{"compound": "rock-salt ZrC", "space_group": "Fm-3m", "system": "+3% biaxial strain in the (001) plane, other dimensions held", "method": "DFT-r2SCAN", "density of electronic states g(E) within roughly 0.2 eV on either side of the Fermi level [states/eV per atom]": 0.134, "Drude plasma energy ħω_p averaged over directions [eV]": 3.180, "in-plane Drude plasma frequency [eV]": 3.190, "ω_p ∥ c [eV]": 3.160, "(ρλ)_avg over directions [10⁻¹⁶ Ω m²]": 33.16, "ρ_0λ within the basal plane [10⁻¹⁶ Ω m²]": 32.78}
{"compound": "L11 PtCu", "space_group": "R-3m", "method": "DFT-r2SCAN", "density of electronic states g(E) within roughly 0.2 eV on either side of the Fermi level [states/eV per atom]": 0.388, "average Fermi velocity [10⁵ m/s]": 8.033}
{"compound": "hcp Ag", "method": "DFT-PBEsol", "density of electronic states g(E) within roughly 0.2 eV on either side of the Fermi level [states/eV per atom]": 0.279, "VRH shear modulus G [GPa]": 35.92, "Young's modulus (Voigt–Reuss–Hill average) [GPa]": 97.91, "single-crystal elastic constant C11 [GPa]": 176.9, "single-crystal elastic constant C12 [GPa]": 106.1, "single-crystal elastic constant C13 [GPa]": 78.27, "experiment": "Ag (Fm-3m): shear modulus = 30.3 GPa (293 K, isotropic aggregate), Young's modulus = 78 GPa"}
{"compound": "Cu2HfP2", "space_group": "P-3m1", "system": "(0001) surface, 6.1 Å film", "method": "DFT-r2SCAN", "density of electronic states g(E) within roughly 0.2 eV on either side of the Fermi level [states/eV per atom]": 0.168}
{"compound": "WTaTiC3", "space_group": "I4mm", "method": "RPBE", "density of electronic states g(E) within roughly 0.2 eV on either side of the Fermi level [states/eV per atom]": 0.305}
{"compound": "ordered Hf0.5Ti0.5N", "space_group": "R-3m", "method": "DFT-PBEsol", "density of electronic states g(E) within roughly 0.2 eV on either side of the Fermi level [states/eV per atom]": 0.386, "average Fermi velocity [10⁵ m/s]": 6.618}
{"compound": "VTaTiC2", "space_group": "R3m", "method": "DFT-PBE", "density of electronic states g(E) within roughly 0.2 eV on either side of the Fermi level [states/eV per atom]": 0.428}
{"compound": "B2 AlRu", "method": "DFT-r2SCAN", "density of electronic states g(E) within roughly 0.2 eV on either side of the Fermi level [states/eV per atom]": 0.747, "average Fermi velocity [10⁵ m/s]": 5.859, "Drude plasma energy ħω_p averaged over directions [eV]": 8.004, "(ρλ)_avg over directions [10⁻¹⁶ Ω m²]": 5.610}
{"compound": "B1 ScAs", "method": "DFT-r2SCAN", "density of electronic states g(E) within roughly 0.2 eV on either side of the Fermi level [states/eV per atom]": 0.108, "Drude plasma energy ħω_p averaged over directions [eV]": 2.599, "(ρλ)_avg over directions [10⁻¹⁶ Ω m²]": 52.41}
{"compound": "B2 AgMg", "space_group": "Pm-3m", "method": "DFT-PBE", "density of electronic states g(E) within roughly 0.2 eV on either side of the Fermi level [states/eV per atom]": 0.288, "average Fermi velocity [10⁵ m/s]": 12.63, "VRH shear modulus G [GPa]": 28.74, "Young's modulus (Voigt–Reuss–Hill average) [GPa]": 75.02, "single-crystal elastic constant C11 [GPa]": 81.25, "single-crystal elastic constant C12 [GPa]": 55.65, "experiment": "C11 = 83.8 GPa (single crystal, 300 K, ultrasonic pulse-echo), C12 = 57.65 GPa (beta', single crystal, 200 K)"}
{"compound": "Cu3Ni", "space_group": "P4/mmm", "method": "DFT (LDA)", "density of electronic states g(E) within roughly 0.2 eV on either side of the Fermi level [states/eV per atom]": 0.522, "average Fermi velocity [10⁵ m/s]": 5.281}
{"compound": "MoW2", "space_group": "Cmmm", "method": "PW91", "density of electronic states g(E) within roughly 0.2 eV on either side of the Fermi level [states/eV per atom]": 0.535}
{"compound": "NaSr", "space_group": "Pm-3m", "method": "PBEsol+D3(BJ)", "density of electronic states g(E) within roughly 0.2 eV on either side of the Fermi level [states/eV per atom]": 0.778, "average Fermi velocity [10⁵ m/s]": 5.844, "Drude plasma energy ħω_p averaged over directions [eV]": 4.438, "(ρλ)_avg over directions [10⁻¹⁶ Ω m²]": 16.29}
{"compound": "BaGe", "space_group": "Cmcm", "method": "DFT-PBEsol", "density of electronic states g(E) within roughly 0.2 eV on either side of the Fermi level [states/eV per atom]": 0.330, "VRH shear modulus G [GPa]": 18.47, "Young's modulus (Voigt–Reuss–Hill average) [GPa]": 46.79, "Poisson's ratio (Hill)": 0.267, "longitudinal sound speed in the polycrystalline material [km/s]": 3.248, "transverse sound velocity v_t of the polycrystalline aggregate [km/s]": 1.833}
{"compound": "hcp Zn", "space_group": "P63/mmc", "method": "DFT-r2SCAN", "density of electronic states g(E) within roughly 0.2 eV on either side of the Fermi level [states/eV per atom]": 0.178, "average Fermi velocity [10⁵ m/s]": 14.46, "Drude plasma energy ħω_p averaged over directions [eV]": 9.177, "in-plane Drude plasma frequency [eV]": 8.067, "ω_p ∥ c [eV]": 11.07, "(ρλ)_avg over directions [10⁻¹⁶ Ω m²]": 9.610, "experiment": "plasma energy = 10.01 eV"}
{"compound": "cubic TaC", "system": "uniaxial strain ∥ [001]: +3.6%", "method": "DFT-r2SCAN", "density of electronic states g(E) within roughly 0.2 eV on either side of the Fermi level [states/eV per atom]": 0.312, "average Fermi velocity [10⁵ m/s]": 9.743, "Drude plasma energy ħω_p averaged over directions [eV]": 8.279, "in-plane Drude plasma frequency [eV]": 8.385, "ω_p ∥ c [eV]": 8.061, "(ρλ)_avg over directions [10⁻¹⁶ Ω m²]": 7.141, "experiment": "unstrained TaC (Fm-3m): plasma energy = 7.9 eV (fit to optical phase data)"}